DFT results

Crystal; Symmetry; Theory; Result; measured
Nb29Se6S4; C2/m; DFT (r2SCAN); "elastic shear modulus 35 GPa; Young modulus 94 GPa"; -
Ga4Cu2La3; Cm; DFT (r2SCAN); "elastic shear modulus 37.1 GPa; Young modulus 92.1 GPa; Poisson ratio (ν) 0.24; density 6.93 g/cm^3; bulk modulus B 57.5 GPa; A^U 0.46"; -
PdZr6Sb2; P-62m; DFT (r2SCAN); "elastic shear modulus 64.1 GPa; Young modulus 164 GPa; Poisson ratio (ν) 0.28; density 7.53 g/cm^3; bulk modulus B 121 GPa; A^U 0.13"; -
Rh7Y4Ge6; Im-3m; DFT (r2SCAN); "elastic shear modulus 83.5 GPa; Young modulus 210 GPa; Poisson ratio (ν) 0.26; density 8.60 g/cm^3; bulk modulus B 144 GPa; A^U 0.09"; -
InSr4P; C2/c; DFT (r2SCAN); "elastic shear modulus 10.2 GPa; Young modulus 26.5 GPa; Poisson ratio (ν) 0.30; density 3.61 g/cm^3; bulk modulus B 21.7 GPa; A^U 4.1"; -
Mn3In2Cl8; R-3m; r²SCAN+rVV10; "elastic shear modulus 8 GPa; Young modulus 21 GPa"; -
MnCo5O12; C2/m; r²SCAN+U+rVV10; "elastic shear modulus 45.9 GPa; Young modulus 116 GPa; Poisson ratio (ν) 0.26; density 5.02 g/cm^3; bulk modulus B 45.5 GPa; A^U 11"; -
VTi3O8; C222; r²SCAN+U; elastic shear modulus 52 GPa; -
GaZnRh2; Fm-3m; DFT (r2SCAN); "elastic shear modulus 96.1 GPa; Young modulus 250 GPa; Poisson ratio (ν) 0.30; density 10.6 g/cm^3; bulk modulus B 209 GPa; A^U 0.13"; -
Y3SbO7; Cmcm; DFT (r2SCAN); "elastic shear modulus 95.7 GPa; Young modulus 242 GPa; Poisson ratio (ν) 0.26; density 5.72 g/cm^3; bulk modulus B 169 GPa; A^U 0.04"; -
Ag2Pd9Y; P4/mmm; DFT (r2SCAN); "elastic shear modulus 46.3 GPa; Young modulus 126 GPa; Poisson ratio (ν) 0.36; density 10.9 g/cm^3; bulk modulus B 151 GPa; A^U 1.3"; -
ScHfIn6; P4/mmm; DFT (r2SCAN); "elastic shear modulus 22.3 GPa; Young modulus 60.8 GPa; Poisson ratio (ν) 0.36; density 8.46 g/cm^3; bulk modulus B 73.3 GPa; A^U 0.12"; -
Cu3Pt4Ni; I4/mmm; DFT (r2SCAN); "elastic shear modulus 71.9 GPa; Young modulus 195 GPa; Poisson ratio (ν) 0.35; density 16 g/cm^3; bulk modulus B 218 GPa; A^U 1.0"; -
BiInPt2Ti2; I-42d; DFT (r2SCAN); "elastic shear modulus 49.6 GPa; Young modulus 132 GPa; Poisson ratio (ν) 0.34; density 10.9 g/cm^3; bulk modulus B 135 GPa; A^U 0.08"; -
MgSiO3; Fddd; DFT (r2SCAN); "elastic shear modulus 118 GPa; Young modulus 288 GPa"; "MgSiO3 (Pnma): shear modulus 177 GPa (Brillouin scattering); MgSiO3 (phase not stated): Young's modulus 90 GPa (ceramic)"
Bi4HfScCa2; P2/m; r²SCAN+rVV10; "elastic shear modulus 25.4 GPa; Young modulus 65.5 GPa; Poisson ratio (ν) 0.29; density 7.98 g/cm^3; bulk modulus B 52.0 GPa; A^U 2.2"; -